Computed values

Crystal  Space group  Case  Theory  Result  experimental value
SrCaTe2  P4/mmm  -  PET-OMAD-S (machine-learned potential)  average volume per atom 33.7 A^3/atom  -
AgCuCl2  P3m1, no. 156  +3.6% (0001) biaxial strain  AM05  frequency of the lowest Γ-point optical mode (negative values denote imaginary frequencies) 15.31 1/cm  -
Tl7Fe2F11  C2/m, no. 12  -  r2SCAN+U  formation energy from the elements -2.09 eV per atom  -
KScTe2  R-3m, no. 166  -  DFT-r2SCAN  crystallographic density Dx 4.32 g cm⁻³; energy above the convex hull of competing phases -70 meV/atom; E_coh 3.84 eV per atom  -
CdTi2Cl6  C2  -  r2SCAN+U+rVV10  total magnetic moment per atom 0.00 μB per atom  -
GeBr2  P-3m1  -  the Bethe-Salpeter equation (on r2SCAN's bands)  BSE-calculated electron–hole binding energy of the lowest-lying spin-singlet exciton 0.173 eV  -
rock-salt BaS  Fm-3m  +1.6% biaxial strain in the (001) plane  DFT-PBEsol  frequency of the lowest Γ-point optical mode (negative values denote imaginary frequencies) 127.1 1/cm; mean κ_lat (T = 300 K) 5.207 W/m·K; phonon thermal conductivity perpendicular to the c-axis at room temperature 4.775 W/m·K; lattice contribution to the c-axis thermal conductivity at room temperature 6.073 W/m·K; isotopically pure lattice thermal conductivity κ_pure at room temperature, averaged over x, y and z 5.229 W/m·K  -
NaCuBr2  R-3m  -  DFT-PBE  elastic shear modulus 2.4 GPa; E-modulus 7 GPa  -
AgI  Fm-3m, no. 225  (110) face, 6.3 Å thick film  PET-MAD-S 1.6 (machine-learned potential)  surface energy per unit area 0.31 J/m^2  -
WTiC2  Pmm2, no. 25  -  PW91  calculated band gap 0.00 eV  -
NaBeAs  P6_3/mmc, no. 194  (11-20) face, 3.8 Å thick film  LAK  surface electron affinity (EA) 2.41 eV  -
fluorite-type SrF2  -  (001)-plane biaxial strain: -2.4%, cell clamped out of plane  PBE+D3(BJ)  E_strain 10.53 meV/atom; mean in-plane stress σ∥ (positive = tensile) -4.351 GPa  -
NiAs-type PdTe  -  -  RPBE  average volume per atom 22.6 A^3/atom  volume = 21.17 Å³/atom (diffraction)
LaCoO2F  Pnma, no. 62  -  DFT-r2SCAN  average volume per atom 12.8 A^3/atom  -
V16Ge7C6  P3m1, no. 156  -  the learned potential PET-OMATPES, at its own relaxed structure and not DFT's  volume after relaxation with a machine learning potential 12.16 A^3/atom; ML-potential energy of formation for structures optimised with the same potential -0.423 eV per atom; energy relative to competing phases from a machine-learning potential at its own optimized geometries 108 meV/atom  -
Tl2SeO3  Cm, no. 8  -  DFT-r2SCAN  optical dielectric constant calculated with r2SCAN 4.61  -
MoAlSi  P4/nmm, no. 129  -  DFT-r2SCAN  formation energy from the elements -0.33 eV per atom  -
Cs4HgP2  R-3m  -  DFT-r2SCAN  optical dielectric constant calculated with r2SCAN 4.88  -
K2CdSnS4  I-4, no. 82  -  DD-RSH-CAM with spin-orbit coupling  calculated Eg^dir − Eg (DD-RSH-CAM) 0.00 eV  -
Nb4Ni4Si7  I4/mmm, no. 139  -  DFT-r2SCAN  average volume per atom 13.1 A^3/atom  -
TlPN2  I-42d, no. 122  -  r2SCAN+rVV10  crystallographic density Dx 8.48 g cm⁻³; energy above the convex hull of competing phases 150 meV/atom; E_coh 4.12 eV per atom  -
Ba2BeB6O12  I-42m, no. 121  -  DFT-r2SCAN  average volume per atom 13.8 A^3/atom  -
FeAsP  Pmn21  -  DFT-r2SCAN  crystallographic density Dx 6.50 g cm⁻³; energy above the convex hull of competing phases 31 meV/atom; E_coh 3.91 eV per atom  -
Zr5Pb3O  P6_3/mcm, no. 193  -  DFT-r2SCAN  lowest principal value of ρe-ph at room temperature from the r2SCAN functional 48.26 micro-ohm cm; ratio of the largest to the smallest principal resistivity calculated with r2SCAN 4.76; Ziman resistivity ρe-ph at T = 77 K (r²SCAN) 16.99 micro-ohm cm; r2SCAN phonon-limited TCR at room temperature 0.361 % per K; τ_Drude (300 K, r2SCAN) 5.9 fs; plasma energy ħω_p (r2SCAN) 2.85 eV  -
La3Ru4Sn4  I-43m, no. 217  -  DFT-r2SCAN  elastic shear modulus 33 GPa; E-modulus 89 GPa  -
LiGa2Sn  Fm-3m  on the lattice of LiAg2Sn  DFT-PBEsol  frequency of the lowest Γ-point optical mode (negative values denote imaginary frequencies) 122.4 1/cm  -
NaGe  Cmcm, no. 63  -  DFT-r2SCAN  crystallographic density Dx 3.22 g cm⁻³; energy above the convex hull of competing phases 43 meV/atom; E_coh 2.65 eV per atom; density of states at the Fermi energy 0.26 per eV per atom  NaGe (monoclinic, P21/c): density = 3.09 g/cm³
Ti4NbMoAl2  I4/mmm, no. 139  (100) face  DFT-r2SCAN  surface energy per unit area 2.38 J/m^2  -
C  Fd-3m  +1% biaxial strain in the (001) plane  GFN1-xTB (tight binding)  calculated minimum vertical band gap 5.660 eV  unstrained C (diamond, Fd-3m): smallest direct gap = 7.02 eV (single crystal, 295 K, type IIb, optical)
Os2ZrAl  Fm-3m, no. 225  (111) face  DFT-r2SCAN  surface energy per unit area 2.64 J/m^2  -
CoCu  P-6m2, no. 187  -  DFT-PBE  formation energy from the elements 0.06 eV per atom  -
CdSO4  I-42m, no. 121  -  a hybrid's calculation of manganese's light (HSE06 ΔSCF on r2SCAN+U's structure, scaled to measurement)  Eem(Mn²⁺) 2.43 eV  -